compound & space group & system & measured & functional & remark & result \\
\hline
LuIr & No. 194 & - & - & HSE12s & - & electronic density of states near the Fermi level (within about 0.2 eV) 0.424 states/eV per atom; Fermi velocity averaged over the Fermi surface 4.093 10⁵ m/s \\
LaHTe & No. 187 & - & - & r2SCAN meta-GGA & - & absolute value of the nuclear quadrupole coupling constant of hydrogen 0.023 MHz; highest pure quadrupole resonance frequency of hydrogen 0.017 MHz; principal EFG component V$_{zz}$ at the Te site 6.73 ×10²¹ V/m²; quadrupole asymmetry parameter for tellurium 0.00 \\
LiLu2O2(BO3) & Pbam & - & - & HSE06 hybrid DFT & - & computed direct gap E$_g$^dir 5.54 eV; mass density 6.95 g cm⁻³; energy relative to the most stable decomposition products 90 meV/atom \\
Hf$_3$Ti$_4$C$_7$ & No. 166 & substitutional Ta impurity at the Hf site (site 2 of 2), Ta doping level: 11.1% & - & r2SCAN meta-GGA & - & electronic density of states near the Fermi level (within about 0.4 eV) 0.135 states/eV per atom \\
ZnBeSe$_2$ & No. 122 & substitutional Li impurity at the Zn site & - & HSE06 hybrid DFT & further charges may be stable & (−/0) charge transition level above the VBM 0.10 eV; (−/0) charge transition level below the CBM 3.51 eV \\
Sr$_3$AuSn$_3$Bi$_2$ & No. 189 & - & - & r²SCAN+rVV10 & - & lightness in the CIE L*a*b* color space 76; a* value -1; b* coordinate in CIELAB colour space -8; C* value in CIELAB color space 8 \\
BaGa & Pnma & - & - & r2SCAN meta-GGA & - & shortest Ga–Ga bond length 2.55 Å; nearest-neighbour bond length d(Ba–Ga) 3.38 Å \\
ScZr2Ru3 & P4/mmm & - & - & r2SCAN meta-GGA & - & volume-normalized absorption cross section of a small nanosphere in water (400–700 nm) 11 μm²/μm³; volume-normalized absorption cross section of a small nanosphere in water (700–1350 nm) 5.4 μm²/μm³ \\
C$_{11}$H$_{21}$NO$_7$ & No. 4 & - & - & r²SCAN+rVV10 & - & heat of formation -0.48 eV atom⁻¹ \\
BaSrAl4S4Se4 & C222 & at 6 GPa & - & HSE06 hybrid DFT & - & computed smallest valence-to-conduction band gap at the same k-point 4.290 eV \\
C$_6$H$_8$MnN$_{10}$O$_2$ & No. 41 & - & - & r²SCAN+rVV10 & - & convex hull distance ΔE$_{hull}$ 203 meV/atom; cohesive energy 4.73 eV atom⁻¹; mass density 2.01 g cm⁻³ \\
CaFeCoP$_2$ & No. 119 & - & - & r2SCAN meta-GGA & - & B$_0$ 90 GPa \\
RaFeO$_3$ & No. 127 & - & - & r2SCAN meta-GGA & - & maximum atomic magnetic moment μ$_{max}$ 2.96 μ_B; net magnetization 0.00 T; ferromagnetic stabilization energy relative to the lowest competing magnetic order -4 meV per magnetic atom \\
TiTa$_2$S$_4$ & No. 12 & - & - & r2SCAN meta-GGA & - & elastic tensor component C$_{46}$ 13.7 GPa \\
Hf$_4$Ru$_3$Rh & No. 47 & - & - & r2SCAN meta-GGA & - & real relative permittivity (n² − k²) at 633 nm 3.3; dielectric loss factor ε″ at 633 nm wavelength 18 \\
HgCd(SeCN)$_4$ & No. 82 & - & - & r2SCAN meta-GGA & - & mean net atomic charge of Hg from Bader analysis 0.47 e; mean net atomic charge of Cd from Bader analysis 1.40 e; mean net atomic charge of C from Bader analysis 0.79 e; mean net atomic charge of N from Bader analysis -1.40 e; mean net atomic charge of Se from Bader analysis 0.14 e \\
La$_2$Ir$_9$B$_6$ & No. 191 & - & - & r2SCAN meta-GGA & - & magnetic moment per atom 0.00 μB per atom \\
Ta$_3$Nb$_3$V$_2$Ir$_8$Ge$_8$ & No. 25 & - & - & r2SCAN meta-GGA & - & mean atomic volume 17.5 A^3/atom \\
tellurium trioxide & No. 182 & - & - & r2SCAN meta-GGA & - & mean atoms-in-molecules (AIM) basin volume for Te 8.4 Å³; mean atoms-in-molecules (AIM) basin volume for O 11.8 Å³ \\
Mg$_6$PtIn$_3$ & No. 58 & - & - & r2SCAN meta-GGA & - & bandwidth of hyperbolic dispersion 0.00 eV; mean ε2 over 800–2500 nm (interband only, no Drude term) 71 \\
RaYb2F8 & C2/m & - & - & HSE06 hybrid DFT & - & computed E$_{gap}$ 6.39 eV \\
PdPt$_4$Sb$_2$ & No. 123 & - & - & r2SCAN meta-GGA & - & Pd 4d orbital occupancy per atom 9.4; occupied Pd 4d band center relative to the Fermi level -3.17 eV; Pt 5d orbital occupancy per atom 9.1; occupied Pt 5d band center relative to the Fermi level -3.48 eV; Sb 5s orbital occupancy per atom 1.6; occupied Sb 5s band center relative to the Fermi level -10.41 eV \\
Ti$_4$NbMn & No. 12 & - & - & r2SCAN meta-GGA & - & volume-normalized absorption cross section of a small nanosphere in water (400–700 nm) 11 μm²/μm³; volume-normalized absorption cross section of a small nanosphere in water (700–1350 nm) 4.1 μm²/μm³ \\
BaSn0.5Ge0.5O3/Sr0.5Ca0.5Hf0.25Sn0.75O3 on BaSn0.5Ge0.5O3(001) & - & - & - & a dielectric-dependent hybrid + spin-orbit coupling & this method failed a lab check: barrier for electrons & conduction-band edge of Sr$_{0.5}$Ca$_{0.5}$Hf$_{0.25}$Sn$_{0.75}$O$_3$ above that of BaSn$_{0.5}$Ge$_{0.5}$O$_3$ 2.95 eV \\
RbSrBi & P4/nmm & - & - & HSE06 hybrid DFT & - & mass density 4.377 g cm⁻³; mean distance to the closest neighbouring atom 3.501 Å; a-axis lattice constant 5.744 Å; c-axis lattice parameter 8.785 Å; average distance from the Bi site to its 5 nearest neighbors 3.456 Å \\
Ta$_4$Mo & No. 87 & - & - & r2SCAN meta-GGA & - & plasma energy 6.00 eV; RMS Fermi velocity 4.86 ×10⁵ m/s; ρλ 6.96 ×10⁻¹⁶ Ω m²; lowest free-carrier plasma energy 5.32 eV; ħω_p (max) 7.17 eV; resistivity–mean free path product along the best axis 4.91 ×10⁻¹⁶ Ω m² \\
P-3m1 HfS2(0001) on P63mc ZnS(10-10) & - & - & - & r²SCAN+rVV10 with HSE06 band edges & - & valence-band edge of HfS$_2$ above that of ZnS -0.72 eV; conduction-band edge of HfS$_2$ above that of ZnS -2.31 eV \\
KCd3Cl7·4H2O & P21/m & - & - & r²SCAN+rVV10 & - & convex hull distance ΔE$_{hull}$ 0.0 meV/atom; cohesive energy 3.25 eV atom⁻¹; mass density 3.17 g cm⁻³ \\
Cu$_7$O$_4$(TeO$_4$)$_2$(SO$_4$)$_2$ & No. 2 & - & - & r2SCAN meta-GGA & - & N_3d(E$_F$) of Cu in states/(eV·Cu atom) 0.27; N_5s(E$_F$) of Te in states/(eV·Te atom) 0.019; N_5p(E$_F$) of Te in states/(eV·Te atom) 0.060; N_3p(E$_F$) of S in states/(eV·S atom) 0.003; N_2p(E$_F$) of O in states/(eV·O atom) 0.18 \\
mercury telluride & No. 154 & vacant Hg site, under the most favorable growth conditions for the defect & - & r²SCAN+rVV10 with HSE06 band edges & - & formation energy ΔE$_f$ with the Fermi level at the center of the bandgap 0.39 eV \\
Rb$_2$MnSnSe$_4$ & No. 70 & - & - & r²SCAN+rVV10 & - & convex hull distance ΔE$_{hull}$ 27 meV/atom; cohesive energy 3.44 eV atom⁻¹; mass density 4.22 g cm⁻³; DFT+SOC formation energy -1.016 eV atom⁻¹ \\
TlIn$_5$S$_7$ & No. 11 & - & volume = 23.05 Å³/atom (diffraction) & r2SCAN meta-GGA & - & mean atomic volume 23.7 A^3/atom \\